Calculated properties

compound & space group & system & functional & remark & result & expt. \\
\hline
PdAs2 & Pa-3 & holes & HSE06+SOC & - & thermopower at 600 K for a doping level of 1e+18 cm⁻³ 25 uV/K; thermopower at 600 K for a doping level of 1e+19 cm⁻³ 25 uV/K; thermopower at 600 K for a doping level of 1e+20 cm⁻³ 32 uV/K; thermopower at 600 K for a doping level of 1e+21 cm⁻³ 63 uV/K & - \\
magnesium niobium nitride (Mg2NbN3) & C2/m & - & DFT (r2SCAN) & - & density 4.88 g/cm^3; decomposition energy ΔEd (compound minus competing phases) 17 meV per atom; atomization energy per atom 5.26 eV per atom & - \\
NdRh3Si2 & Imma & - & DFT (r2SCAN) & - & shortest Rh–Si bond length 2.41 Å; shortest Nd–Rh bond length 3.11 Å & - \\
Ba2SbBr & R-3m & - & AM05 & doubtful: it includes the strain energy of another functional's geometry & ΔHf -1.5 eV per atom & - \\
intermetallic Cr2Rh8Zn & C2/m & - & DFT (r2SCAN) & - & shortest Cr–Rh bond length 2.60 Å; shortest Rh–Rh bond length 2.64 Å; shortest Rh–Zn bond length 2.68 Å & - \\
Ba8Bi3Sb2 & Cmmm & - & r2SCAN+rVV10 & - & total spin magnetic moment with spin-orbit coupling 0.84 μB per formula unit & - \\
AgNCO & P2_1/m & Ca-on-Ag substitution (CaAg), 1-in-8 replacement & r2SCAN+rVV10 & doubtful: it includes the strain energy of another functional's geometry & substitution energy E_sub -3.8 eV & - \\
SbSeI (antimony selenoiodide) & Pnma & - & DFT (r2SCAN) & - & a 9.025 Å; cell parameter along the b axis 4.169 Å; unit-cell edge length c 10.816 Å & a = 8.708, b = 4.131, c = 10.422 Å (on the paper's own axes) \\
chromium manganese gallium carbide (Cr2Mn4Ga3C3) & C2/c & - & DFT (r2SCAN) & - & ΔHf -0.2 eV per atom & - \\
(100) cubic double perovskite Ba2CaMoO6 surface & - & O-terminated, with 2 Ba beneath, from the bulk band edges & hybrid DFT (HSE06) & - & surface electron affinity χ 1.9 eV & - \\
intermetallic Sc3Au2In & P-3m1 & - & DFT (r2SCAN) & - & reflectivity (450 nm) 44 %; reflectivity (550 nm) 46 %; reflectivity (633 nm) 50 %; reflectivity (650 nm) 50 % & - \\
barium copper sulfide (BaCu2S2) & Pnma & - & DFT (r2SCAN) & - & shortest Cu–S bond length 2.34 Å; shortest Ba–S bond length 3.08 Å & - \\
Pb5S2I6 & C2/m & - & vdW-DF-cx & - & a 14.261 Å; cell parameter along the b axis 4.418 Å; unit-cell edge length c 14.550 Å; lattice angle β 97.93 ° & a = 14.338, b = 4.437, c = 14.552 Å (single crystal, single-crystal X-ray diffraction, on the paper's own axes) \\
intermetallic CaMg2Rh & Pnma & - & DFT (r2SCAN) & - & phonon energy at which the cumulative resistivity at 77 K reaches 50% of its total 11 meV & - \\
intermetallic La4NiPt3 & Pmm2 & - & DFT (r2SCAN) & - & calculated Eg (with SOC) 0.00 eV & - \\
intermetallic Ni5Cu & P-6m2 & - & DFT (r2SCAN) & - & Vzz at the Cu nucleus -0.28 ×10²¹ V/m²; EFG asymmetry (Cu) 0.00; size of the Cu NMR quadrupolar coupling CQ 1.47 MHz; max. NQR freq. (Cu) 0.735 MHz & - \\